DFT results

Calculations on Al1 Ga1 La2 O6 (P2₁/c) with hybrid DFT (HSE06) yield a computed band gap E_g of 5.5 eV. Calculations on As2 O6 Sr1 (P3̄1m) with hybrid DFT (HSE06) yield a computed band gap E_g of 5.7 eV. Calculations on Ca1 I2 Li2 Te1 (I4/mmm) with hybrid DFT (HSE06) yield a computed band gap E_g of 3.1 eV. Calculations on CaZn2P2 (P-3m1) with HSE06@PBE yield a computed band gap E_g of 1.6 eV. With r2SCAN+rVV10, we obtain for rock-salt lutetium monoselenide a computed band gap E_g of 0.0 eV. With DFT-PBEsol, we obtain for Cs2NaBiCl6 (Fm-3m) a computed band gap E_g of 3.7 eV. In experiments on it, the optical gap is 3.42 eV (UV-vis absorption). With DFT-PBE, we obtain for pyrite-type osmium ditelluride a computed band gap E_g of 0.0 eV. Calculations on Al3 As2 Ga1 Sb2 (P4̄m2) with DFT (LDA) yield a computed band gap E_g of 0.7 eV. With DFT-PBEsol, we obtain for Li2 Sb1 Tl1 (Fm3̄m) a computed band gap E_g of 0.2 eV. With DFT (r2SCAN), we obtain for titanium(II) fluoride (Fm3̄m) a computed band gap E_g of 1.8 eV. Calculations on Co3 F12 Na4 (P1̄) with r2SCAN+U yield a computed band gap E_g of 1.3 eV. Calculations on wurtzite aluminium nitride (P6₃mc) with hybrid DFT (HSE06) yield a computed band gap E_g of 5.5 eV. In the lab, it shows a band gap of 6.2 eV (2H, 300 K). With hybrid DFT (HSE06), we obtain for ScAl3C2O2 (P3m1) a computed band gap E_g of 1.2 eV. With DFT (r2SCAN), we obtain for As1 C1 Zr2 (P6₃/mmc) a computed band gap E_g of 0.0 eV. With hybrid DFT (HSE06), we obtain for HgTaO3 (C2/m) a computed band gap E_g of 3.8 eV. With DFT-PBEsol, we obtain for Pt2Mo-type VNi2 (Immm) a computed band gap E_g of 0.0 eV. With hybrid DFT (HSE06), we obtain for Ca2 I1 N1 (R3̄m) a computed band gap E_g of 3.4 eV. With DFT-PBEsol, we obtain for a (11-20) film of InBP2 (about 7 Å thick (on the ordered crystal's own axes)) a computed band gap E_g of 0.5 eV. Calculations on Cr1 Pt3 (Pm3̄n) with DFT-PBE yield a computed band gap E_g of 0.0 eV. Calculations on K2NaInBi2 (Pmc21) with hybrid DFT (HSE06) yield a computed band gap E_g of 0.0 eV. With WC, we obtain for K4I2BrCl (I4/mmm) a computed band gap E_g of 3.6 eV. With hybrid DFT (HSE06), we obtain for K2 P2 Pt1 (Cmcm) a computed band gap E_g of 1.3 eV. Calculations on NaCd2GaTe4 (I-4m2) with HSEsol yield a computed band gap E_g of 0.0 eV. With PBE0@PBE, we obtain for rock-salt muriate of potash (Fm3̄m) (at p = 4 GPa) a computed band gap E_g of 7.9 eV. As measured, KCl (rock-salt, Fm-3m) at ambient pressure has a band gap of 8.5 eV (approximate).